{"formula": "eldfellite-type NaV(SO₄)₂", "xc": "r²SCAN+U", "calculated energy gap [eV]": 1.56}
{"formula": "monoclinic Sc₂Zr₃S₇", "sg": "C2/m, #12", "xc": "DFT-r2SCAN", "calculated energy gap [eV]": 0.00}
{"formula": "monoclinic HfZr₂O₆", "sg": "C2/c, #15", "xc": "DFT-HSE06", "calculated energy gap [eV]": 5.87}
{"formula": "CdTe", "xc": "DFT-PBEsol", "calculated energy gap [eV]": 0.65, "experiment": "band gap = 1.5 eV (zinc blende)"}
{"formula": "Y3AlN4", "sg": "Cmmm", "case": "Cmmm order", "xc": "PBE0@PBE", "calculated energy gap [eV]": 2.15}
{"formula": "cubic AuNi₂Si", "sg": "Fm3̄m, #225", "xc": "DFT-PBEsol", "calculated energy gap [eV]": 0.00}
{"formula": "ZnSe", "case": "at 2 GPa", "xc": "DFT (LDA)", "calculated energy gap [eV]": 1.30, "experiment": "ZnSe (F-43m) at ambient pressure: band gap = 2.6 eV (300 K)"}
{"formula": "rhombohedral ordered AlSb₀.₅As₀.₅", "sg": "R3m, #160", "xc": "LAK", "calculated energy gap [eV]": 1.30}
{"formula": "trigonal ordered Na₀.₅Li₀.₅F", "sg": "P3̄m1, #164", "xc": "DFT-r2SCAN", "calculated energy gap [eV]": 8.14}
{"formula": "rock-salt ScN", "sg": "Fm3̄m, #225", "case": "at 3 GPa", "xc": "DFT-PBEsol", "calculated energy gap [eV]": 0.00, "experiment": "ScN (Fm-3m) at ambient pressure: band gap = 0.9 eV"}
{"formula": "Hf2SnO6", "sg": "Pbcn", "xc": "an optimally tuned hybrid with spin-orbit coupling", "calculated energy gap [eV]": 6.44}
{"formula": "beta-Sn₃N₄", "xc": "DFT (LDA)", "remark": "doubtful: the gap is so narrow that the bands may be crossed or inverted", "calculated energy gap [eV]": 0.10, "experiment": "Sn3N4 (Fd-3m): band gap = 1.6 eV (powder, soft X-ray absorption and emission spectroscopy)"}